Calculated properties

compound	space group	system	theory	remark	result	measured
β-gallia	C2/m	migration of the molybdenum interstitial, charge state +2, unpaired electrons: 2	r2SCAN meta-GGA	In r2SCAN a form with the displaced host atom further from the guest, or the host further rearranged, lies up to 0.3 eV below the lowest compact form	ΔE$_m$ ([0 1 0] direction) 1.35 eV; upper-bound estimate of the (1 0 0) in-plane migration energy barrier 1.64 eV	-
K2CaCl4	C2/m	+2% biaxial strain in the (010) plane	r2SCAN meta-GGA	-	softest optical mode frequency at q = 0 (negative if unstable) 72.72 cm^-1; relative permittivity ε$_r$ (electronic contribution, averaged over directions) 2.429; direction-averaged n(0) 1.558	-
orthorhombic yttrium oxyfluoride	Pnma	(101) surface, terminated by F (out of YF) over Y (out of YF) and O, from the bulk band edges	HSE06 hybrid DFT	-	surface EA 0.1 eV	-
tetragonal Zr$_2$RuNiBi$_2$	I$\bar{4}$2d	-	WC	-	computed minimum direct band gap 0.714 eV	-
tetragonal ZnNi$_2$O$_4$	I4$_1$/a	-	r²SCAN+U	-	single-crystal elastic constant C16 -2.5 GPa	-
hexagonal ZrMnSn	P6$_3$/mmc	-	r2SCAN meta-GGA	-	average Zr Bader charge 1.08 e; average Mn Bader charge 0.04 e; average Sn Bader charge -1.12 e	-
monoclinic SrRhBi	P2$_1$/c	-	r2SCAN meta-GGA	-	net transport spin polarization along the majority-spin direction 0.00 %; minimum plasma energy ħω_p over all directions 1.44 eV; largest principal plasma frequency 2.28 eV; product of bulk resistivity and electron mean free path 55.4 10⁻¹⁶ Ω m²; resistivity times electron mean free path along the axis where the product is smallest 40.3 10⁻¹⁶ Ω m²; highest ρλ among the transport axes 95.2 10⁻¹⁶ Ω m²	-
tetragonal TlPaOS$_2$	P4/mmm	-	r2SCAN meta-GGA	-	number of 6s electrons per thallium atom in filled states 1.9; DOS-weighted average of E − E$_{VBM}$ over occupied Tl 6s states -3.57 eV; number of 6p electrons per thallium atom in filled states 0.8; DOS-weighted average of E − E$_{VBM}$ over occupied Tl 6p states -3.22 eV; number of 6d electrons per protactinium atom in filled states 2.2; DOS-weighted average of E − E$_{VBM}$ over occupied Pa 6d states -4.34 eV	-
ZrSeTe	P3m1	+2.4% biaxial strain in the (0001) plane, other dimensions held	HSE06 hybrid DFT	-	density of states within about 0.2 eV of the Fermi energy 0.105 states/eV per atom	-
VCoPt	Cmcm	-	r²SCAN + SOC	-	magnetocrystalline anisotropy constant 8.26 MJ/m³; MCA energy 1.0 meV per magnetic atom	-
monoclinic TiMo$_4$Ga$_2$	P2/m	-	r2SCAN meta-GGA	-	E$_f$ -0.2 eV per atom	-
Ba2AcSbO6	C2/m	-	r2SCAN meta-GGA	-	energy above hull (E$_{hull}$) 0.0 meV per atom; cohesive energy (E$_{coh}$) 5.53 eV per atom; calculated density 7.12 g/cm³; formation energy with SOC -2.808 eV per atom	-
tetragonal CaB$_2$C$_2$	I4/mcm	at T = 600 K	r2SCAN meta-GGA	-	100 × F$_{cubic}$/F$_{harmonic}$ at classical thermal displacements 17; 4ph percentage of the scattering rate of heat-carrying modes 12; percentage of lattice thermal conductivity from wave-like tunnelling 3	-
Rb2NdErTe4	P2/m	-	r²SCAN+rVV10	4f levels left out	energy above hull (E$_{hull}$) 5 meV per atom; calculated density 5.50 g/cm³	-
Ca2CoRh4B4	Fmmm	-	r2SCAN meta-GGA	-	DOS at E$_F$ 0.35 per eV per atom	-
Hg3ZnTe4	Pm	-	DFT-LDA	-	E$_f$ -0.1 eV per atom	-
PH4Br	P4/nmm	+3% shear strain between [100] and [001]	HSE06+BSE	-	real part of the complex refractive index at 589 nm with excitonic effects 2.203	-
tetragonal WRh$_4$	I4/mmm	-	DFT (PBEsol)	-	softest optical mode frequency at q = 0 (negative if unstable) 98.89 cm^-1	-
Ba2Pt3Si5	Ibam	-	r2SCAN meta-GGA	-	ε′(633 nm) -1.9; imaginary permittivity ε″ at 633 nm 14	-
rutile germanium oxide	-	-	DFT-LDA	-	relative permittivity ε$_r$ (electronic contribution, averaged over directions) 4.316; direction-averaged n(0) 2.078; birefringence (n$_e$ − n$_o$) 0.071	electronic permittivity 4.1 (in the basal plane), refractive index 2.016 (crystalline, 6-coordinated Ge, at 589 nm, mean over crystal directions if anisotropic); GeO2 (hexagonal, P3121): size of the birefringence 0.04
monoclinic calcium metatantalate	C2/m	at T = 300 K	r2SCAN meta-GGA	-	median group velocity of heat-carrying phonons along the direction of highest thermal conductivity 2.3 km/s; median phonon scattering time for heat-carrying modes in the direction of best heat conduction 8.5 ps	-
Mo4Al17	C2/c	-	r2SCAN meta-GGA	-	smallest aluminum–aluminum separation d$_{min}$ 2.58 Å; first-neighbor distance r(Mo–Al) 2.62 Å	-
MgCdSTe	P3m1	-	r²SCAN+SOC	-	volume 29 Å³/atom	-
MgNi2Ga	P4/mmm	-	vdW-DF2	-	C13 82.24 GPa; C33 114.9 GPa; C44 57.92 GPa; ħω_p (directional average) 6.092 eV; unscreened plasma energy in the basal plane 6.475 eV; c-axis unscreened plasma energy 5.241 eV	-
triclinic AgBi$_3$O$_2$(PO$_4$)$_2$	P1	C$_{O}$ center, 1a (0.21, 0.51, 0.73)	r²SCAN with HSE06 band edges	further charges may be stable	ZPL of the conduction-band-to-defect transition (initial charge state -1) 2.15 eV; Franck–Condon relaxation energy on electron trapping by the -1 charge state 0.94 eV; average phonon energy ⟨ħω⟩ for electron trapping at a defect of charge -1 54 meV; lower bound on the Huang–Rhys factor S for electron capture in charge state -1 17.5; classical energy barrier to non-radiative electron capture by the defect in charge state -1 0.38 eV; peak emission energy E$_{em}$ for electron capture at charge -1 (if radiative) 1.20 eV	-
tetragonal ScNi$_5$Al$_4$	P4/mmm	-	DFT-LDA	-	density of states within about 0.2 eV of the Fermi energy 0.508 states/eV per atom	-
trigonal LaHfSbO$_6$	P312	-	r2SCAN meta-GGA	-	square root of the c-axis mean-square displacement (MSD) of O at 298 K 0.090 Å; rms displacement of O perpendicular to c at 298 K 0.086 Å	-
triclinic YbSbO$_4$	P$\bar{1}$	-	r2SCAN meta-GGA	-	J$_s$ 0.16 T	-
monoclinic Cs$_4$GeTe$_6$	P2$_1$/c	-	r²SCAN+rVV10	-	energy above hull (E$_{hull}$) 0.0 meV per atom; cohesive energy (E$_{coh}$) 2.89 eV per atom; calculated density 4.77 g/cm³; formation energy with SOC -0.874 eV per atom	Cs4GeTe6 (monoclinic): density 4.73 g/cm³ (X-ray density from lattice parameters)
trigonal Li$_{13}$Sn$_5$	P$\bar{3}$m1	-	r2SCAN meta-GGA	-	N(E$_F$) with SOC 0.17 per eV per atom	-
RbCuInF6	#149	-	r2SCAN meta-GGA	-	lattice parameter a 5.503 Å; unit-cell parameter c 6.028 Å; calculated density 3.969 g/cm³; nearest-neighbor distance averaged over all atoms 2.124 Å	-
tungsten/AlGaAs$_2$(110)	-	-	r²SCAN with HSE06 band edges	this method failed a lab check: a barrier's change between two contacts on one III–V crystal; this method failed a lab check: a barrier's change between two nitrides or other such compounds on Si or Ge	Φ$_{Bn}$ 0.69 eV; Φ$_{Bp}$ 1.04 eV	-